[r²SCAN] LaCoGe3 [I4mm]: average volume per atom = 18.6 Å^3/atom; vs lab value: volume = 18.67 Å³/atom (diffraction)
[r²SCAN] SrTe₂O₆ [P312]: average volume per atom = 15.4 Å^3/atom
[r²SCAN] Fe₂Rh₆B [Fm-3m]: average volume per atom = 13.1 Å^3/atom
[r2SCAN+D3(BJ)] In3GaSe4I4 [P1]: average volume per atom = 34.2 Å^3/atom